When Sr2Rh2P (#15) is calculated with r²SCAN, the V/N is 22.0 Å^3/atom. We ran r²SCAN on Ca2InAlS5 (#36) and found that its highest linear electro-optical (Pockels) coefficient is 2.60 pm/V, its largest EO figure of merit n³r is 33.6 pm/V and its largest electro-optic n³r normalised to the permittivity along the field is 1.93 pm/V. We ran HSE06 on the (1 1 0) face of NaAlTe2 (#140) (half a layer of Na termination above Te, from the bulk band edges) and found that its surface electron affinity is 2.28 eV. When lithium peroxide (#160) is calculated with r²SCAN, the ΔE_hull is 74 meV/atom, the atomization energy per atom is 3.66 eV atom⁻¹ and the ρ is 2.35 g/cm³. As measured, Li2O2 (P63/mmc) has a density of 2.297 g/cm³. When the (010) surface of La2GaN3 (C2/c) (ending in half a plane of Ga4N2 over La2N3, from the bulk band edges) is calculated with r²SCAN, the surface electron affinity is 1.89 eV. We ran r²SCAN+U on the (0 0 1) face of strontium nickel molybdate (#87) (Sr2O2 termination above NiMoO4 and, on the other side, NiMoO4 termination above Sr2O2) and found that its average surface energy is 1.24 J m-2, its height of occupied surface states above the valence-band maximum (VBM) is 0.67 eV and its average tensile surface stress (τ11 + τ22)/2 is 1.8 N/m. We ran HSE06+SOC on hole carriers in LiBiO2 (#72) and found that its max. power factor/τ (T = 300 K) is 13 ×10¹⁰ W/(m K² s), its max. power factor/τ (T = 600 K) is 21 ×10¹⁰ W/(m K² s) and its max. power factor/τ (T = 900 K) is 27 ×10¹⁰ W/(m K² s). When TiAuAl (#194) (-1.5% biaxial strain in the (10-10) plane) is calculated with r²SCAN, the V/N is 15.9 Å^3/atom. We ran r²SCAN on A15 triniobium aluminide (#223) (remark: metallic, and in good metals electrons carry most of the heat) and found that its B/G is 5.27, its compressional wave velocity is 5.37 km s⁻¹, its sound velocity vT (shear mode) is 2.09 km s⁻¹, its vm is 2.37 km s⁻¹, its TD is 272 K and its minimum lattice thermal conductivity is 0.79 W m⁻¹ K⁻¹. Measurements on Nb3Al (Pm-3n) find a longitudinal speed of sound of 5.76 km/s (polycrystal, 300 K) and a Debye temperature of 283 K (calorimetric, low-temperature specific heat). We ran r²SCAN+SOC on electron carriers in AgScP2S6 (#163) and found that its max. power factor/τ (T = 300 K) is 19 ×10¹⁰ W/(m K² s), its max. power factor/τ (T = 600 K) is 25 ×10¹⁰ W/(m K² s) and its max. power factor/τ (T = 900 K) is 27 ×10¹⁰ W/(m K² s). When Y2TaC2 (#15) is calculated with r²SCAN, the distance between the nearest tantalum and carbon atoms is 2.09 angstrom and the distance between the nearest yttrium and carbon atoms is 2.50 angstrom. When tungsten-site cobalt in amorphous O75W25 (mean over sites) is calculated with HSE06 (remark: this method failed its lab check; a learned potential made the glass; often metastable), the (-/2-) defect level above the top of the valence band is 2.20 eV and the (-/2-) defect level below the bottom of the conduction band is 1.57 eV.